Simulation summary

[HSE] CaCTeO₅ in No. 61: computed band gap = 5.48 eV
[HSE] NbTe₄Br in No. 15: average volume per atom = 33.0 Å3/atom
[r²SCAN] Ta₃Te₄ (tantalum telluride) in No. 12: density of states at the Fermi level with spin-orbit coupling = 0.47 per eV per atom
[r²SCAN+rVV10] intermetallic YAgBi₂ in No. 129: Y 4d partial density of states at the Fermi level per eV per Y atom = 0.32, Ag 4d partial density of states at the Fermi level per eV per Ag atom = 0.054, Bi 6s partial density of states at the Fermi level per eV per Bi atom = 0.026, Bi 6p partial density of states at the Fermi level per eV per Bi atom = 0.46
[r²SCAN+rVV10] C₂₀H₂₈NiS₆ in No. 2: valence-band hole effective mass at an angle of 3° to a = 1.3 m_0, hole effective mass at 3° from the normal to the ac plane = 27 m_0
[r²SCAN] BeTe (beryllium telluride) in No. 136: pressure coefficient of the band gap dE_g/dP = -61.1 meV/GPa, computed hydrostatic deformation potential of the gap (dE_g/dlnV) = 3.30 eV, computed derivative of the smallest direct gap with respect to ln V = 2.35 eV, bulk modulus of elasticity = 54.0 GPa [measured: BeTe (zinc blende (B3), F-43m): bulk modulus = 66.8 GPa (powder, 300 K)]
[HSE] L21 TiPd₂In: formation energy per atom = -0.73 eV atom⁻¹
[r²SCAN+rVV10] film of chalcopyrite copper aluminum ditelluride (103) on tetragonal silver indium selenide (103), coincidence cell 2: interface separation work (W_sep) = 1.33 J/m², closest approach of atoms across the junction = 2.41 Å, interface dipole barrier = -0.23 eV
[r²SCAN+rVV10] film of trigonal discandium carbide (0001) on hexagonal silicon nitride (101̄0): d_min (film–substrate) = 2.15 Å, potential step due to the interface dipole = -0.815 eV
[r²SCAN] intermetallic MgZrAuIn in No. 47: imaginary part of the interband dielectric function at 0.5 eV = 50, imaginary part of the interband dielectric function at 0.75 eV = 33, imaginary part of the interband dielectric function at 1 eV = 20, imaginary part of the interband dielectric function at 1.25 eV = 17, imaginary part of the interband dielectric function at 1.5 eV = 14, imaginary part of the interband dielectric function at 2 eV = 12
[PET-OMat-S (machine-learned potential)] CuSn5Sb4 in I4/mmm: single-crystal elastic constant C44 = 6.13 GPa, ν (Hill average) = 0.358
[r²SCAN] SrCeH4 in P4/mmm (remark: the crystal is unstable): decomposition energy per H₂ released = 1.75 eV per molecule
[DD-RSH-CAM] Au4In4Te3Se5 in P1: computed band gap = 2.34 eV
[r²SCAN] Cu₂CdO₄ (copper cadmium oxide) in No. 141: EFG Vzz (Cu) = -16.0 ×10²¹ V/m², asymmetry parameter of the electric field gradient at Cu = 0.21, magnitude of the Cu quadrupole coupling constant = 85.3 MHz, highest-frequency Cu NQR line = 43.0 MHz, EFG Vzz (Cd) = -10.3 ×10²¹ V/m², asymmetry parameter of the electric field gradient at Cd = 0.00
[HSE06 + spin-orbit coupling] TaB in Cmcm: intrinsic σ/τ along c at 300 K = 450 ×10¹⁸ per Ω m s, intrinsic σ/τ along c at 600 K = 450 ×10¹⁸ per Ω m s, intrinsic σ/τ along c at 900 K = 450 ×10¹⁸ per Ω m s
[r²SCAN] LaNi₂AsN in No. 63: ħω_p (intraband, unscreened) = 3.16 eV, lowest principal unscreened plasma frequency = 2.87 eV, lowest plasmon energy ħω_pl = 15.11 eV, fraction of incident sunlight absorbed by an opaque specimen = 49 %, fraction of daylight transmitted by a 10-nm-thick film = 39 %, width of the hyperbolic region = 0.00 eV
[r²SCAN] KVP2S7 in C2: energy above hull (E_hull) = 0.0 meV/atom, cohesive energy of the solid = 3.75 eV atom⁻¹, crystallographic density Dx = 2.34 g/cm3
[GGA-PBEsol] Ba₆RhSb₂ (barium rhodium antimonide) in No. 157, neutral Sb interstitial, supercell of 27 atoms: largest atomic shift in the host crystal = 1.523 Å
[r²SCAN+rVV10] K₃CeU₂Se₆ (potassium cerium uranium selenide) in No. 12: shortest U–Se distance = 2.96 Å, shortest Ce–Se distance = 2.99 Å, shortest K–Se distance = 3.29 Å
[r²SCAN] La₈W₂Te₄SeS in No. 12: average W-site bond length (6 nearest neighbors) = 2.982 Å
[r²SCAN+rVV10 shifted to the HSE06 gap] CuRuBr₆ (copper ruthenium bromide) in No. 12: computed excess of the optical onset over the energy gap = 0.03 eV, photon energy at which the direct absorption coefficient reaches 10 μm⁻¹ = 1.56 eV, optical absorption coefficient for vertical transitions at a wavelength of 589 nm = 28 per μm, ideal PCE at 0.5 μm absorber thickness (direct transitions only) = 31.7 %
[r²SCAN] InAl₄PAs₄ in No. 160, (0001)-plane biaxial strain: +1%: min. optical phonon freq. at Γ (imag. as negative) = 44.22 cm^-1
[r²SCAN + spin-orbit coupling] TiRuRhGa in F-43m, electrons (remark: The undoped crystal's own electrons and holes change the coefficient by 10 μV/K or more up to 10²¹ per cm³ at 300 K, up to 10²¹ at 600 K and up to 10²¹ at 900 K, and the second set's often at heavier doping and lower temperature too. Those values hang on the overlap, and on giving electrons and holes the same relaxation time. HSE06 gives these bands a gap of 0.09 eV): S at carrier concentration 1e+18 cm⁻³ and T = 900 K = -9 μV K⁻¹, S at carrier concentration 1e+19 cm⁻³ and T = 900 K = -11 μV K⁻¹, S at carrier concentration 1e+20 cm⁻³ and T = 900 K = -24 μV K⁻¹, S at carrier concentration 1e+21 cm⁻³ and T = 900 K = -84 μV K⁻¹
[r²SCAN] intermetallic CrRh₃ in No. 194 (remark: without LO-TO splitting): highest Γ-point phonon frequency = 248 cm^-1
[HSE] MgSc2O4 in R3m: computed direct gap Eg^dir = 5.92 eV, crystallographic density Dx = 3.58 g/cm3, formation energy with respect to competing phases = 58 meV/atom
[r²SCAN shifted to the HSE06 gap] KFeHfS₃ (potassium iron hafnium sulfide) in No. 11: computed excess of the optical onset over the energy gap = 0.61 eV, photon energy at which the direct absorption coefficient reaches 10 μm⁻¹ = 2.04 eV, optical absorption coefficient for vertical transitions at a wavelength of 589 nm = 15 per μm, ideal PCE at 0.5 μm absorber thickness (direct transitions only) = 22.6 %
[r²SCAN+rVV10] Cs₂ZnS₂ (cesium zinc sulfide) in No. 72: energy above hull (E_hull) = 0.0 meV/atom, cohesive energy of the solid = 3.17 eV atom⁻¹, crystallographic density Dx = 4.19 g/cm3
[r²SCAN+D4] portlandite Ca(OH)₂: B0 = 41 GPa [measured: bulk modulus = 33 GPa]
[r²SCAN+D3(BJ)] CaZrO₃ (calcium zirconium oxide) in No. 63, (0 1 0) surface, film 15.5 angstroms in thickness: VBM depth below vacuum = 3.14 eV
[r²SCAN+rVV10] Ba₂PdP₃ (barium palladium phosphide) in No. 14: computed band gap = 0.00 eV
[r²SCAN] Zr3TaC2N2 in R-3m: width of the hyperbolic region = 0.00 eV, mean interband ε″ (800–2500 nm) = 19
[r²SCAN with HSE06 band edges] Ba₃Ir(CN)₃ in No. 176, substitutional O on the N site, growth conditions most conducive to defect formation (remark: further charges may be stable): defect formation energy at the valence band maximum (q = +1) = 1.29 eV, defect formation energy at the valence band maximum (q = -1) = 3.00 eV